First-principles data

With r²SCAN, we obtain for the Y-Ag-Au-Ga compound YAgAu₂Ga₂ (No. 164) a states at the Fermi level per eV per atom of its element (Y 4d) of 0.88, a states at the Fermi level per eV per atom of its element (Ag 4d) of 0.073, a states at the Fermi level per eV per atom of its element (Au 5d) of 0.12, a states at the Fermi level per eV per atom of its element (Ga 4s) of 0.044 and a states at the Fermi level per eV per atom of its element (Ga 4p) of 0.53.
With r²SCAN, we obtain for V11W2 (R-3m) a net moment of 0.0 μB per atom.
With r²SCAN+U, we obtain for Sr₂InUO₆ (strontium indium uranium oxide) (No. 14) an electron mass (along b) of 1.4 m_e, an electron mass (along a) of 1.9 m_e and an electron mass (normal to the ab plane) of 25 m_e.
With r²SCAN+rVV10, we obtain for Na6CaI8 (Fm-3m) a mean electron mass of 0.29 electron masses.
With MACE-MPA-0 (machine-learned potential), we obtain for NaKSe (sodium potassium selenide) (No. 67) a lowest optical phonon at the zone centre (negative if imaginary) of -77.18 cm⁻¹.
With r²SCAN+rVV10, we obtain for monoclinic niobium ditelluride a states at the Fermi level per eV per atom of its element (Nb 4d) of 0.65, a states at the Fermi level per eV per atom of its element (Te 5s) of 0.010 and a states at the Fermi level per eV per atom of its element (Te 5p) of 0.20.
Calculations on FeSnF₆ (iron tin fluoride) (No. 12) with r²SCAN+U yield an energy of formation of -2.7 eV per atom.
Calculations on EuPt2Si2 (I4/mmm) with r²SCAN yield a width of hyperbolic range of 0.00 eV and a mean interband ε2 from 800 to 2500 nm of 43.
Calculations on V (vanadium) (No. 223) with r²SCAN+rVV10 yield a shear modulus of 42 GPa and a Young's modulus of 117 GPa. Experimentally, V (Im-3m) has a shear modulus of 48.1 GPa (ultrasonic) and a Young's modulus of 130 GPa (293 K).
Calculations on the Hf-Fe-Pd compound Hf₂FePd (No. 123) with r²SCAN yield an energy of formation of -0.3 eV per atom.
With r²SCAN, we obtain for YTaN2 (P63/mmc) a mean Bader charge (Y) of 1.85 e, a mean Bader charge (Ta) of 1.83 e and a mean Bader charge (N) of -1.84 e.
Calculations on Hf₄Ti₂Al₃N₃ (hafnium titanium aluminum nitride) (No. 15) with r²SCAN yield a nearest neighbours (Ti–N) of 2.13 Å, a nearest neighbours (Hf–N) of 2.21 Å and a nearest neighbours (Al–Al) of 2.86 Å.
Calculations on SrZnSbF (P4/nmm) with r²SCAN yield an energy of formation of -2.0 eV per atom.
Calculations on Rh₃AsP (No. 24) ((100) biaxial strain, ε = +0.8%) with GGA-PBEsol (remark: without LO-TO splitting) yield a top optical phonon of 408 cm⁻¹.
With r²SCAN+rVV10, we obtain for La₅ZnSe₄ (lanthanum zinc selenide) (No. 87) a field gradient Vzz (Zn) of -1.20 ×10²¹ V/m², a field gradient's asymmetry (Zn) of 0.00, a quadrupole coupling size (Zn) of 3.54 MHz, a highest NQR line (Zn) of 1.06 MHz, a field gradient Vzz (Se) of 1.88 ×10²¹ V/m² and a field gradient's asymmetry (Se) of 0.59.
With r²SCAN, we obtain for MgRh₃B (magnesium rhodium boride) (No. 38) a unscreened plasma energy of free electrons of 5.30 eV, a least unscreened plasma energy over polarisations of 4.71 eV, a lowest plasmon of 13.72 eV, a plasmonic quality −ε1/ε2 at 633 nm of 0.18, a sunlight absorbed by an opaque piece of 34 % and a daylight through a 10 nm film of 25 %.
With r²SCAN, we obtain for Sr2BiRhO6 (C2/m) a volume of 13 Å³ per atom.
Calculations on the Sr-Pd-Ga compound Sr₃Pd₄Ga₄ (No. 217) with r²SCAN yield a wavelength (dip in reflectance) of 520 nm and a reflectance (dip in reflectance) of 38 %.
With r²SCAN+rVV10, we obtain for C₁₂H₁₂N₂O₂S (No. 2) an energy of formation of -0.2 eV per atom.
With r²SCAN, we obtain for the Mg-Ni-Sn compound MgNi₃Sn₃ (No. 148) a unscreened plasma energy of free electrons of 4.45 eV, a least unscreened plasma energy over polarisations of 4.35 eV, a lowest plasmon of 14.23 eV, a sunlight absorbed by an opaque piece of 46 %, a daylight through a 10 nm film of 22 % and a width of hyperbolic range of 0.00 eV.
With r²SCAN, we obtain for Li-natrolite (Li₂Al₂Si₃O₁₀·2H₂O) a field gradient Vzz (Li) of 0.095 ×10²¹ V/m², a field gradient's asymmetry (Li) of 0.83, a quadrupole coupling size (Li) of 0.092 MHz, a highest NQR line (Li) of 0.051 MHz, a field gradient Vzz (Al) of -0.73 ×10²¹ V/m² and a field gradient's asymmetry (Al) of 0.76.
Calculations on La3P2Te (P-3m1) with r²SCAN+rVV10 yield a nearest neighbours (La–P) of 2.95 Å and a nearest neighbours (La–Te) of 3.29 Å.
Calculations on NaMg4PAs2 (P4/mmm) with optPBE-vdW (remark: doubtful) yield a hole mass (harmonic mean over directions) of 0.493 m_e.
Calculations on the Hf-Fe compound Hf₅Fe₃ (No. 123) with r²SCAN yield an electrons per atom (filled shells, Hf 5d) of 3.1, a band centre from the Fermi level (filled shells, Hf 5d) of -2.08 eV, an electrons per atom (filled shells, Fe 3d) of 6.9 and a band centre from the Fermi level (filled shells, Fe 3d) of -1.68 eV.
Calculations on wurtzite-kesterite copper zinc silicon sulfide with WC yield a calculated band gap of 1.6 eV. When Cu2ZnSiS4 (β) is measured, the optical gap is 3.2 eV (powder, approximate, absorption edge of α/β mixture, diffuse reflectance).
With r²SCAN, we obtain for MgZr2O5 (Cmcm) an elastic constant (C11) of 276 GPa, an elastic constant (C12) of 131 GPa, an elastic constant (C13) of 83.3 GPa, an elastic constant (C22) of 275 GPa, an elastic constant (C23) of 85.9 GPa and an elastic constant (C33) of 244 GPa.
With LDA, we obtain for SiS (silicon monosulfide) (No. 36) a lowest optical phonon at the zone centre (negative if imaginary) of 73.60 cm⁻¹.
With r²SCAN, we obtain for the Nb-Mn-Co-Pt compound NbMnCoPt (No. 47) a plasma frequency of 4.39 eV, a rms Fermi velocity of 4.16 ×10⁵ m/s, a resistivity times mean free path of 12.3 ×10⁻¹⁶ Ω m², a lowest plasma frequency of 3.77 eV, a highest plasma frequency of 4.71 eV and a resistivity times mean free path along best axis of 10.4 ×10⁻¹⁶ Ω m².
With r²SCAN, we obtain for the Ba-Pt-Ag compound Ba₂PtAg₂ (No. 12) an interband ε2 (0.5 eV) of 25, an interband ε2 (0.75 eV) of 26, an interband ε2 (1 eV) of 19, an interband ε2 (1.25 eV) of 15, an interband ε2 (1.5 eV) of 14 and an interband ε2 (2 eV) of 12.
With GGA-PBEsol, we obtain for In2GaAl2N5 (Imm2) a lowest optical phonon at the zone centre (negative if imaginary) of 89.41 cm⁻¹.
Calculations on ScMn₄Si₂ (scandium manganese silicide) (No. 136) with r²SCAN yield a volume of 15 Å³ per atom.
With r²SCAN+U+rVV10, we obtain for K2MoI2Cl4 (C2/m) a mean electron mass of 3.20 electron masses.